Computed values

HSEsol predicts that NiOF₃ (C2/m, No. 12) (-2.4% uniaxial strain parallel to [010]) (remark: doubtful: the run may have ended in a false, metastable or unconverged electronic or spin state) has a total magnetic moment per atom of 0.4 μ_B/atom.

r2SCAN meta-GGA predicts that NiAg₂Zn₅ (I4/mmm, No. 139) has a lightness (L*) of 81, a redness (a*) of 0.00, a CIELAB b* of -2 and a CIELAB chroma C* of 2.

r²SCAN with HSE06 band edges gives the V_{K} defect in K₂(OH)Br (P2₁/m, No. 11) (Wyckoff position 2e at (0.2, 0.25, 0.38)) (remark: further charges may be stable) a zero-phonon line (ZPL) for electron capture at q = 0 of 3.15 eV, a Franck-Condon shift dFC for capture of an electron by a center of charge 0 of 1.18 eV, an average vibrational quantum for electron capture by a centre of charge 0 of 32 meV, a lower-bound Huang-Rhys factor for capture of an electron by the defect with charge 0 of 36.9, a classical electron capture barrier ΔEb (initial charge 0) of 0.82 eV and an Eem (radiative e⁻ capture, initial charge 0) of 1.97 eV.

r²SCAN+rVV10 gives the (001) face of La₂AlSb₄ (P4̄m2, No. 115) (outermost layer a half layer of Al, subsurface Sb) an electron work function of 4.2 eV.

r²SCAN+rVV10 with HSE06 band edges gives vanadium on the Zn site in CdZn₂Te₃ (Cc, No. 9) (4a site at x = 0.0, y = 0.25, z = 0.5, growth conditions giving the lowest defect formation energy) a formation energy in the +1 charge state with the Fermi level at the valence band maximum of 0.34 eV, a formation energy in the 0 charge state with the Fermi level at the valence band maximum of 1.16 eV, a formation energy in the -1 charge state with the Fermi level at the valence band maximum of 3.26 eV and a formation energy in the -2 charge state with the Fermi level at the valence band maximum of 6.11 eV.

r2SCAN meta-GGA predicts that Au₃GaSn₂ (I4/mmm, No. 139) has an optical absorption per unit volume of a small spherical particle in water between 400 and 700 nm of 6.8 μm²/μm³ and an optical absorption per unit volume of a small spherical particle in water between 700 and 1350 nm of 1.9 μm²/μm³.

r²SCAN+SOC predicts that the (101̄1) face of BaZn₂Bi₂ (P3̄m1, No. 164) (7.2 Å thin film) has a valence band maximum below the vacuum level of 3.4 eV.

r2SCAN meta-GGA predicts that LaIn₆Bi (Cmmm, No. 65) has a ΔHf of -0.2 eV/atom.

r2SCAN meta-GGA gives CdMgS₂ (Pmn2₁, No. 31) (-1.2% uniaxial strain parallel to [001]) a minimum optical phonon frequency ω_min at the Γ point (imaginary modes negative) of 51.14 cm^-1, a ⟨ε∞⟩ of 4.515 and a polarization-averaged long-wavelength refractive index of 2.125.

HSE06 hybrid DFT gives Na₂ThAs₂ (P3̄m1, No. 164) a ΔHf of -1.0 eV/atom.

r2SCAN meta-GGA gives Y4AlGe3 (Pmm2) an average imaginary part of the interband relative permittivity (800–2500 nm) of 19.

r2SCAN meta-GGA predicts that YAgZn (C2/m, No. 12) has a magnitude of CQ(Zn) of 14.7 MHz and a highest Zn NQR frequency of 4.41 MHz.

r²SCAN+U+rVV10 predicts that CuFe₂Cl₈ (C2/m, No. 12) has a mean Bader effective charge QB of Cu of 1.04 e, a mean Bader effective charge QB of Fe of 1.60 e and a mean Bader effective charge QB of Cl of -0.53 e.

r2SCAN meta-GGA gives K₃NpO₄(OH)₂ (Pccn, No. 56) a mean Bader effective charge QB of K of 0.86 e, a mean Bader effective charge QB of Np of 2.91 e, a mean Bader effective charge QB of O of -1.11 e and a mean Bader effective charge QB of H of 0.57 e.

r2SCAN meta-GGA gives IrZn8 (I4/mmm) a free-carrier plasma energy without interband screening of 7.32 eV, a minimum unscreened plasma energy over polarizations of 7.20 eV, a lowest bulk plasmon energy of 13.86 eV, a localized surface plasmon resonance quality factor −ε1/ε2 at 633 nm of 0.86, an opaque-surface solar absorptance α_sol of 28 % and a visible light transmittance of a 10 nm film of 24 %.

r2SCAN meta-GGA predicts that YSc₃Rh₄ (R3̄m, No. 166) has a wavelength of the reflectance dip of 430 nm and a dip reflectance of 28 %.

r2SCAN meta-GGA predicts that PuTa₃O₁₀ (Fddd, No. 70) has an electron effective mass of 10.00 mₑ.

r2SCAN meta-GGA gives Au9In4 (P-43m) (+3% biaxial strain in the (001) plane) a V/N of 19 Å3/atom. In experiments on unstrained Au9In4 (P-43m), the volume is 18.34 Å³/atom (diffraction).

rev-vdW-DF2 gives Cd₄GeSiO₈ (P2/m, No. 10) (+2.4% (010) biaxial strain, out-of-plane dimension fixed) an electron effective mass of 0.12 mₑ.

DFT (PBEsol) predicts that ErNi4P2 (P42/mnm) has a resistivity of a square wire of width 8 nm at room temperature of 38.3 uOhm cm.

r2SCAN meta-GGA predicts that CaPt₂Ga₅ (Immm, No. 71) has a free-carrier plasma energy without interband screening of 5.22 eV, a minimum unscreened plasma energy over polarizations of 4.72 eV, a lowest bulk plasmon energy of 14.52 eV, a localized surface plasmon resonance quality factor −ε1/ε2 at 633 nm of 0.27, an opaque-surface solar absorptance α_sol of 37 % and a visible light transmittance of a 10 nm film of 20 %.

PET-OMat-S (machine-learned potential) predicts that Ti₂NbVSi₄ (Pmmm, No. 47) has a ΔHf of -0.4 eV/atom.

HISS gives Y₂Se₃ (yttrium(III) selenide) (P3̄m1, No. 164) (+0.75% shear, axes [11̄00] and [0001]) (remark: doubtful) an electron effective mass of 0.37 mₑ.

r²SCAN+rVV10 gives the (101̄) face of HfSe₂S (P2₁/m, No. 11) (outermost layer S, subsurface 2 Se) a height of occupied surface states above the valence-band maximum (VBM) of 0.19 eV and a directionally averaged tensile surface stress of 0.0 N/m.

r2SCAN meta-GGA gives NdCrMnB₆ (Imm2, No. 44) (remark: 4f moments left out) a total magnetic moment per atom of 0.0 μ_B/atom.

r2SCAN meta-GGA predicts that KLiSO₄ (lithium potassium sulfate) (P31c, No. 159) has an energy above hull (E_hull) of 0.0 meV per atom, an E_coh of 4.45 eV/atom and a mass density of 2.40 g/cm3. When KLiSO4 (P63) is measured, the density is 2.393 g/cm³.

r2SCAN meta-GGA predicts that TaRuAl (Cmcm, No. 63) has a mass density of 10.90 g/cm3, a mean nearest-neighbor separation of 2.617 Å, a cell parameter a of 4.189 Å, a b of 8.702 Å, a lattice parameter c of 5.164 Å and an average of the 15 shortest interatomic distances from the Ta site of 3.002 Å.

HSE06 hybrid DFT gives a nearest-neighbor C_{Si}–V_{Si} pair in 4H-silicon carbide (P6₃mc, No. 186) (remark: C_Si–v_Si can rearrange into a lower defect) a (-/0) CTL above the VBM of 1.42 eV, a (-/0) CTL below the CBM of 1.72 eV, a (2-/-) CTL above the VBM of 2.39 eV, a (2-/-) CTL below the CBM of 0.75 eV, a (3-/2-) CTL above the VBM of 2.77 eV and a (3-/2-) CTL below the CBM of 0.37 eV.

r²SCAN+rVV10 gives Y₄SbAs₂Se (P2/m, No. 10) (remark: metallic, and in good metals electrons carry most of the heat) a K/G of 1.50, a speed of sound (longitudinal) of 5.10 km/s, a speed of sound (transverse waves) of 3.03 km/s, a mean sound speed of 3.35 km/s, a Debye temperature of 339 K and a minimum lattice contribution to the thermal conductivity of 0.72 W/m-K.

r2SCAN meta-GGA predicts that La₂PdGe (P2₁/m, No. 11) has an interband imaginary permittivity ε″ at 3 eV of 9.4 and an interband imaginary permittivity ε″ at 5 eV of 7.9.

HISS gives the Fe_{Ga} defect in tetragonal silver gallium sulfide (1 of 8 replaced) a calculated largest gap near EF of 2.293 eV, a calculated occupied-unoccupied gap of 2.293 eV, a total magnetization of the cell of 5 Bohr magnetons and a highest spin moment of any atom of 3.966 Bohr magnetons. In the lab, undoped AgGaS2 (chalcopyrite, I-42d) shows a band gap of 2.75 eV.

DFT (PBEsol) gives La₂CoO₄ (Cmce, No. 64) (without spin polarization) a cell parameter a of 5.386 Å, a b of 12.23 Å, a lattice parameter c of 5.386 Å, a mass density of 7.506 g/cm3 and a mean nearest-neighbor separation of 2.087 Å. When La2CoO4 (distorted K2NiF4 type, Cmce) is measured, a = 3.896, c = 12.66 Å (pseudo-tetragonal cell, on the paper's own axes).